DFT results

Calculations on NaCl-type PSc with DFT-r2SCAN yield a DOS within ~0.2 eV of E_F of 0.105 states/eV per atom.
With DFT-PBEsol, we obtain for SrBiO2I (Cmcm) a static relative permittivity of 13.6.
With DFT-PBEsol, we obtain for hexagonal NiSb (-1.5% uniaxial strain along [0001]) a wavenumber of the lowest-lying optical phonon at the Brillouin zone centre (negative if imaginary) of 131.4 cm-1, a phonon-induced electrical resistivity parallel to the basal plane at 300 K of 8.486 μΩ·cm, a phonon resistivity ρ_ph parallel to c at T = 300 K of 11.48 μΩ·cm, a λ_ep of 0.316 and an electron MFP at 300 K of 11.39 nm.
With DFT-r2SCAN, we obtain for MnNiSb (P63mc) a heat of formation of -0.22 eV per atom.
Calculations on CrFO₃V (Amm2) (double counting: following, kelvin: 600) with PBEsol+DMFT at 600 K yield a magnetic-ion character at the poorer band edge in DMFT, set to 0 if gapless or if a wide band determines the gap of 78 %.
Calculations on HfTiCN (P3m1) (on the lattice of HfMoCN) with DFT-PBE yield a DOS within ~0.2 eV of E_F of 0.647 states/eV per atom and a mean magnitude of the group velocity on the Fermi surface of 2.997 10⁵ m/s.
With DFT-r2SCAN, we obtain for BaAl(BO3)F2 (P-62c) a volume per atom of 12.1 Å³ per atom. Experimentally, BaAl(BO3)F2 (P63/m) has a volume of 12.12 Å³/atom (diffraction).
Calculations on AsCaPZn₂ (P3m1) with DFT-r2SCAN yield a maximum eigenvalue of the hole effective-mass tensor of 0.66 m_e, an energy separation between the highest and second-highest valence bands at the VBM k-point of 0.00 eV, a closest approach in energy of the next band to the lowest conduction band in the vicinity of the CBM of 0.80 eV, a smallest energy separation to the next band among states near the valence band maximum of 0.00 eV and a mean effective mass m* of the heavier charge carrier of 0.34 m_e.
With DFT-r2SCAN, we obtain for pyrochlore-type O₃W (remark: without LO-TO splitting) a highest optical phonon frequency at Γ of 986 cm-1.
With DFT (LDA), we obtain for C15 Zn₂Zr a DOS within ~0.2 eV of E_F of 1.204 states/eV per atom.
Calculations on YAsS (Pnma) with r2SCAN+rVV10 yield a ρ_calc of 5.27 g/cm³, a decomposition energy (negative if stable) of -82 meV atom⁻¹, a cohesive energy of 5.33 eV per atom and a density of states at the Fermi level of 0.01 per eV per atom.
With DFT-PBEsol, we obtain for PtV₇ (Pm3̄) an intrinsic (phonon-limited) resistivity along the easy transport direction at 300 K of 57.19 μΩ·cm, a resistivity anisotropy ρ_max/ρ_min of 1.00, an electron-phonon resistivity at 77 K in the Ziman approximation of 6.10 μΩ·cm, a temperature coefficient of the phonon-limited resistivity at 300 K of 0.38 % per K, a Drude scattering time τ at 300 K of 6.3 fs and a Drude plasma frequency ω_p from PBEsol of 3.69 eV.